Simulation summary

1. Co₂Ni₃Cu (P4/mmm): MACE-MPA-0 (machine-learned potential) mean atomic volume 11.1 Å³/atom
2. TaNbW4Mo2 (P-4m2): r2SCAN meta-GGA mean atomic volume 16.2 Å³/atom
3. Ba2Zn4Ge3Bi (P-4m2): r2SCAN meta-GGA mean atomic volume 23.3 Å³/atom
4. TaRuCu₂ (I4/mmm): r2SCAN meta-GGA mean atomic volume 13.5 Å³/atom
5. Fe₁₄CoPb (Cmmm): GGA-PBEsol mean atomic volume 11.7 Å³/atom
6. In₃AlP₃Sb (R3m): HSE06 hybrid DFT mean atomic volume 26.4 Å³/atom
7. NiAlS₂ (I2₁2₁2₁): r2SCAN meta-GGA mean atomic volume 17.8 Å³/atom
8. In₂AlN₃ (P3m1), under uniaxial strain of +0.5% in the [0001] direction: GGA-PBEsol mean atomic volume 13.8 Å³/atom
9. Nb₃W(PO₄)₆ (R3): r2SCAN+U mean atomic volume 14.3 Å³/atom
10. V₄SnGeC₂ (P-6m2): r2SCAN meta-GGA mean atomic volume 12.6 Å³/atom
11. NbRuNiCu (Pmmm): r2SCAN meta-GGA mean atomic volume 13.2 Å³/atom
12. L12 TiRh₃, under uniaxial strain of -3% in the [001] direction: rSCAN mean atomic volume 13.8 Å³/atom; vs lab value: unstrained TiRh3 (Pm-3m): volume = 13.96 Å³/atom (diffraction)
13. MgZrCo₄ (F-43m): r2SCAN meta-GGA mean atomic volume 13.5 Å³/atom
14. V₃PdCu (P4/nmm): r2SCAN meta-GGA mean atomic volume 13.4 Å³/atom
15. MgY₂Cu₂ (P4/mbm): PET-OMat-S (machine-learned potential) mean atomic volume 21.6 Å³/atom; vs lab value: volume = 21.76 Å³/atom (diffraction)
16. CuAgSb₂S₄ (Pmn2₁): PET-MAD-S 1.6 (machine-learned potential) mean atomic volume 22.4 Å³/atom
17. BaCo₂SbAs (I4mm): HSE06 hybrid DFT (remark: doubtful: the cells may be in different spin or electronic states, so their differences needn't come from the stated change) mean atomic volume 20.7 Å³/atom
18. Ag3Mn3VS8 (R-3m), -0.75% biaxial strain in the (0001) plane: HISS mean atomic volume 18.9 Å³/atom
19. Yb₃AgO₆ (P-1): r2SCAN meta-GGA mean atomic volume 12.9 Å³/atom
20. TaAsP (Cm): PET-OMAD-S (machine-learned potential) mean atomic volume 16.6 Å³/atom
21. CdPbAsP (P-4), (2+2) SL: r2SCAN meta-GGA mean atomic volume 28.5 Å³/atom
22. KAu₃Ga₄ (P4/mmm): r2SCAN meta-GGA mean atomic volume 21.2 Å³/atom
23. TiNiSb (F-43m): r2SCAN+rVV10 mean atomic volume 17.1 Å³/atom; vs lab value: volume = 16.87 Å³/atom (diffraction)
24. ZnIn₂SnO₆ (R3), under uniaxial strain of -2.4% in the [0001] direction: r2SCAN meta-GGA mean atomic volume 11.9 Å³/atom